Simulation summary

compound, symmetry, system, functional, result, measured
CaRh4As2, P42/mnm, -, DFT-r2SCAN, E_above_hull 35 meV per atom; cohesive energy per atom 4.91 eV/atom; density of states at the Fermi level 0.51 per eV per atom; bare Sommerfeld coefficient 8.47 mJ/(mol K²); theoretical density 8.80 g cm⁻³, -
ZnCaSrSbAs, No. 36, -, r2SCAN+rVV10, S_vib(50 K) 25.0 J/(mol K); S_vib(100 K) 74.0 J/(mol K); S_vib(200 K) 146.5 J/(mol K); S_vib(298 K) 193.5 J/(mol K); S_vib(600 K) 279.0 J/(mol K); S_vib(1000 K) 342.5 J/(mol K), -
Mg2MnNb2O8, C2/c, -, r2SCAN+U, S_vib(50 K) 10 J/(mol K); S_vib(100 K) 47 J/(mol K); S_vib(200 K) 142 J/(mol K); S_vib(298 K) 228 J/(mol K); S_vib(600 K) 420 J/(mol K); S_vib(1000 K) 577 J/(mol K), -
NiCoSi2, No. 25, 1/1 superlattice, PBEsol+DMFT, γel 5.496 mJ/(mol K²), -
Heusler InCu2Y, No. 225, -, DFT-PBEsol, lowest optical-branch frequency at the BZ center (negative for an imaginary mode) 107.7 cm-1; average linear thermal expansion coefficient at 300 K 15.90 10⁻⁶/K; macroscopic Grüneisen parameter at 300 K 2.004; Cp(300 K) 100.28 J/(mol K); S at 298.15 K 160.36 J/(mol K), -
Al8Sr3Ba, No. 156, -, DFT-r2SCAN, E_above_hull 59 meV per atom; cohesive energy per atom 3.25 eV/atom; density of states at the Fermi level 0.43 per eV per atom; bare Sommerfeld coefficient 12.1 mJ/(mol K²); theoretical density 3.51 g cm⁻³, -
IrRhNi2Co, No. 11, -, DFT-r2SCAN, E_above_hull 43 meV per atom; cohesive energy per atom 5.30 eV/atom; density of states at the Fermi level 1.05 per eV per atom; bare Sommerfeld coefficient 12.40 mJ/(mol K²); theoretical density 12.83 g cm⁻³; SOC-corrected formation energy 0.017 eV/atom, -
Co2Pd3, R-3m, "(10-11) surface, 4.6 Å film", PBEsol+DMFT, γel 136.05 mJ/(mol K²), -
AlN, No. 136, -, PET-OMAD-S (machine-learned potential), lowest optical-branch frequency at the BZ center (negative for an imaginary mode) 137.5 cm-1; average linear thermal expansion coefficient at 300 K 3.193 10⁻⁶/K; macroscopic Grüneisen parameter at 300 K 0.733; Cp(300 K) 31.04 J/(mol K); S at 298.15 K 21.66 J/(mol K), "AlN (P63mc): linear thermal expansion coefficient = 4.6 10⁻⁶/K (98% AlN ceramic), heat capacity = 30.2 J/(mol K) (300 K, tabulated as constant-volume specific heat), standard entropy = 20.2 J/(mol K) (298.15 K, evaluated compilation)"
RhPdGe2, Pmc21, -, DFT-r2SCAN, E_above_hull 0.0 meV per atom; cohesive energy per atom 4.84 eV/atom; density of states at the Fermi level 0.30 per eV per atom; bare Sommerfeld coefficient 2.84 mJ/(mol K²); theoretical density 9.44 g cm⁻³, -
AlPd8Ge2, No. 12, -, DFT-r2SCAN, E_above_hull 37 meV per atom; cohesive energy per atom 4.52 eV/atom; density of states at the Fermi level 0.41 per eV per atom; bare Sommerfeld coefficient 10.7 mJ/(mol K²); theoretical density 10.32 g cm⁻³, -
Ca5Ge3H, No. 140, -, DFT-r2SCAN, E_above_hull 0.0 meV per atom; cohesive energy per atom 3.45 eV/atom; density of states at the Fermi level 0.45 per eV per atom; bare Sommerfeld coefficient 9.63 mJ/(mol K²); theoretical density 3.24 g cm⁻³, -
Ga4InIrY, No. 123, -, DFT-r2SCAN, E_above_hull 29 meV per atom; cohesive energy per atom 4.15 eV/atom; density of states at the Fermi level 0.25 per eV per atom; bare Sommerfeld coefficient 4.13 mJ/(mol K²); theoretical density 8.43 g cm⁻³; SOC-corrected formation energy -0.579 eV/atom, -
MoYCa2O6, No. 14, -, r2SCAN+U, isochoric molar heat capacity at 50 K 29 J/(mol K); isochoric molar heat capacity at 100 K 86 J/(mol K); isochoric molar heat capacity at 200 K 164 J/(mol K); isochoric molar heat capacity at 298 K 200 J/(mol K); isochoric molar heat capacity at 600 K 235 J/(mol K); isochoric molar heat capacity at 1000 K 244 J/(mol K), -
Zr2Co5ZnB2, P4/mbm, -, DFT-r2SCAN, E_above_hull 31 meV per atom; cohesive energy per atom 5.29 eV/atom; density of states at the Fermi level 0.24 per eV per atom; bare Sommerfeld coefficient 5.7 mJ/(mol K²); theoretical density 8.15 g cm⁻³, -
Ca4SbAsO, No. 107, -, DFT-r2SCAN, isochoric molar heat capacity at 50 K 49.0 J/(mol K); isochoric molar heat capacity at 100 K 105.7 J/(mol K); isochoric molar heat capacity at 200 K 148.4 J/(mol K); isochoric molar heat capacity at 298 K 161.0 J/(mol K); isochoric molar heat capacity at 600 K 170.8 J/(mol K); isochoric molar heat capacity at 1000 K 173.6 J/(mol K), -